Calculated properties

Crystal	Space group	Method	Remark	Result	experiment
ScHf4Co5	P4/mmm	DFT (r2SCAN)	-	plasma energy 3.93 eV; rms Fermi velocity ⟨v_F²⟩^(1/2) 5.11 ×10⁵ m/s; ρ·λ 17.0 ×10⁻¹⁶ Ω m²; plasma frequency along the direction where it is lowest 3.77 eV; ħω_p (max) 4.01 eV; ρλ product along the best axis 15.9 ×10⁻¹⁶ Ω m²	-
Ba<sub>2</sub>ErPO<sub>6</sub>	Fm-3m	hybrid DFT (HSE06)	-	density of states N(E) averaged over approximately E<sub>F</sub> ± 0.2 eV 0.715 states/eV per atom; spin polarisation near the Fermi level -100 %; largest on-site spin moment 2.939 Bohr magnetons	-
Ti4Ru5Al	P4/mmm	DFT (r2SCAN)	-	ε′(633 nm) 24; absorptive part ε<sub>2</sub> of the complex permittivity for 633 nm light 31	-
TlNbWO6	Imma	DFT (r2SCAN)	-	average QTAIM charge of Tl 0.88 e; average QTAIM charge of Nb 2.93 e; average QTAIM charge of W 3.20 e; average QTAIM charge of O -1.17 e	-
Sr<sub>6</sub>CaHf(BO<sub>3</sub>)<sub>6</sub>	R-3	DFT (r2SCAN)	-	average second-order on-site IFC of Sr atoms 111 N/m; average second-order on-site IFC of Ca atoms 137 N/m; average second-order on-site IFC of Hf atoms 435 N/m; average second-order on-site IFC of B atoms 618 N/m; average second-order on-site IFC of O atoms 302 N/m	-
Sc<sub>7</sub>Ta<sub>2</sub>Al<sub>7</sub>	Fmm2	DFT (r2SCAN)	-	net spin moment 0.00 Bohr magnetons per atom	-
beta-Ga2O3	C2/m	DFT (PBEsol)	-	high-frequency dielectric constant ε<sub>∞</sub> 4.18	electronic permittivity 3.57 (β)
Er	P63/mmc	revPBE	-	isotropic modulus of rigidity 28.7 GPa; polycrystalline elastic modulus E 70.2 GPa; isotropic transverse contraction ratio 0.222; elastic modulus C<sub>11</sub> 81.3 GPa; elastic modulus C<sub>12</sub> 25.3 GPa; elastic modulus C<sub>13</sub> 20.3 GPa	shear modulus 29.6 GPa (hcp), Young's modulus 69.9 GPa (hcp, 300 K), Poisson's ratio 0.238 (derived from other measured elastic data), C11 84.1 GPa (295 K, measured values compiled by Hearmon), C12 29.4 GPa (single crystal), C13 22.6 GPa (295 K, measured values compiled by Hearmon)
orthorhombic NdRhO<sub>3</sub>(011)/tetragonal MgF<sub>2</sub>(100) interface, lattice match 2	-	r2SCAN+rVV10 with HSE06 band edges	4f levels left out	VBO (NdRhO<sub>3</sub> relative to MgF<sub>2</sub>) 4.75 eV; CBO (NdRhO<sub>3</sub> relative to MgF<sub>2</sub>) -2.62 eV	-
amorphous Al35Si28B19Zr18 oxynitride with 45% N	-	r2SCAN with HSE06's shift	a learned potential made the glass	computed E<sub>g</sub> (Tauc) 3.723 eV; n at 633 nm 1.963	-
AgMg<sub>2</sub>F<sub>6</sub>	P4<sub>2</sub>/mnm	hybrid DFT (HSE06)	-	largest atom-resolved magnetic moment 0.65 Bohr magnetons; net magnetization 0.00 T; ferromagnetic stabilization energy relative to the lowest competing magnetic order -5 meV per magnetic atom	-
Nb<sub>5</sub>Ag	P4/mmm	DFT (r2SCAN)	without LO-TO splitting	highest-frequency Γ mode without LO–TO splitting 226 cm⁻¹	-
Zr<sub>5</sub>FeBi<sub>2</sub>	Pbam	DFT (r2SCAN)	-	net spin moment 0.03 Bohr magnetons per atom	-
K<sub>2</sub>NaCo(CN)<sub>6</sub>	P2<sub>1</sub>/c	DFT (r2SCAN)	-	energy above hull (E<sub>hull</sub>) 61 meV/atom; cohesion energy 5.34 eV per atom; density ρ 1.95 g cm⁻³	-
Li<sub>3</sub>ScU<sub>2</sub>S<sub>6</sub>	C2/m	DFT (r2SCAN)	-	V/N 20.4 A^3/atom	-
C<sub>6</sub>H<sub>11</sub>AuCl<sub>2</sub>S<sub>3</sub>	P2<sub>1</sub>2<sub>1</sub>2<sub>1</sub>	r2SCAN+D3(BJ)	doubtful: the cell isn't fully relaxed	m<sub>h</sub>* (harmonic average over directions) 4.833 m_0	-